tetragonal LaSnO (space group P4/nmm) by MACE-MPA-0 (machine-learned potential) → heat of formation -2.31 eV/atom
monoclinic Tl2Ba3I8 (space group C2/m) by r2SCAN+rVV10 → ΔE_hull 107 meV per atom, cohesive energy 3.34 eV/atom, ρ 4.62 g/cm³, formation enthalpy with spin-orbit coupling -1.529 eV/atom
tetragonal BaAg2SnGe (space group P4/nmm) by r2SCAN → L* 70, colour parameter a* 8, CIELAB b* 1, chroma (C*_ab) 8
huntite-type erbium iron borate (space group R32) by r2SCAN+U → effective mass of electrons 27.00 m0
tetragonal Na2CuAsS4 (space group I-42m) by HSE06 → softest optical mode frequency at q = 0 (negative if unstable) 69.29 cm⁻¹
orthorhombic SrLa2O4 (space group Cmcm), conduction electrons by HSE06 with spin–orbit coupling → Seebeck coefficient α for a doping density of 1e+18/cm³ at 300 K -477 μV/K, Seebeck coefficient α for a doping density of 1e+19/cm³ at 300 K -282 μV/K, Seebeck coefficient α for a doping density of 1e+20/cm³ at 300 K -112 μV/K, Seebeck coefficient α for a doping density of 1e+21/cm³ at 300 K -28 μV/K
monoclinic K2CeBiSe4 (space group P2/m) by r2SCAN+rVV10 → magnetization M 0.00 μB per atom
K2IF (space group P4/nmm) by r2SCAN+rVV10 → n-type DOS effective mass 0.40 m0, effective conduction band density of states (300 K) 6.4e+18 cm^-3, energy separation to the next conduction band 0.58 eV, effective mass of holes 2.9 m0, valence band DOS mass 6.0 m0, N_v at 300 K 3.7e+20 cm^-3
hexagonal NiAuSe2 (space group P6_3/mmc) by r2SCAN → imaginary part of the dielectric constant due to interband transitions at 3 eV 9.3, imaginary part of the dielectric constant due to interband transitions at 5 eV 7.2
B20 rhodium silicide (space group P2_13), pH: 7 by a Pourbaix diagram (r2SCAN, with tabulated energies of ions and oxides) → Pourbaix decomposition energy at pH 7 and 0 V 1.23 eV/atom, fraction of non-O, non-H atoms dissolved or released as gas at pH 7 and 0 V 50 %, Pilling–Bedworth ratio for the O-containing solids formed at pH 7 and 0 V 0.0
orthorhombic Nb5Ni (space group Cmmm) by r2SCAN → elastic constant C11 252 GPa, elastic constant C12 147 GPa, elastic constant C13 135 GPa, elastic constant C22 265 GPa, elastic constant C23 142 GPa, elastic constant C33 271 GPa
triclinic Ti13Se24 (space group P-1) by HSE06 → calculated bandgap 0.00 eV
monoclinic Ca8RhAu2 (space group C2/m) by r2SCAN → nearest-neighbour Ca–Au distance 2.99 Å, nearest-neighbour Ca–Rh distance 3.02 Å
monoclinic NiRh3Se8 (space group C2/m) by r2SCAN+rVV10 → magnetization M 0.00 μB per atom
GdCu (space group Pm-3m) by r2SCAN → d(log moment)/d(log volume) 0.06, bulk modulus of elasticity 71.2 GPa
monoclinic SiP2N4S (space group Cc) by r2SCAN+rVV10 → calculated bandgap 2.99 eV
monoclinic Y4SnSbTe2 (space group P2/m) by r2SCAN+rVV10 → Te 5p electron count per atom (filled states) 4.6, band center ε_5p − E_F of occupied Te states -4.22 eV
C15H19AuClN3O (space group P21) by r2SCAN+rVV10 → N 2p electron count per atom (filled states) 3.1, occupied N 2p band center relative to the valence band maximum -5.25 eV, H 1s electron count per atom (filled states) 0.7, occupied H 1s band center relative to the valence band maximum -5.19 eV, Au 5d electron count per atom (filled states) 9.5, occupied Au 5d band center relative to the valence band maximum -1.88 eV
ZnGa2S2Te2 (space group C2) by LDA → volume per atom 24.5 Å^3/atom
monoclinic Ni3Rh4Ir2 (space group C2/m) by r2SCAN → iridium site moment 0.18 μB
orthorhombic CsLiHgS2 (space group Cmme), N at the S position (N_S), under the most favorable growth conditions for the defect by r2SCAN+rVV10 with HSE06 band edges → defect formation energy E^f for a mid-gap Fermi level 4.01 eV
hexagonal ZrCu2Ga (space group P6_3/mmc), (10-10)-oriented surface, 7.2 Å slab by SG4 → N(E) within ~0.2 eV of E_F 0.561 states/eV per atom
monoclinic LaMo5O8 (space group P2_1/c) by r2SCAN → heat of formation -2.24 eV/atom
tetragonal Nb3Sc2Zn (space group P4/mmm) by LDA → N(E) within ~0.2 eV of E_F 1.004 states/eV per atom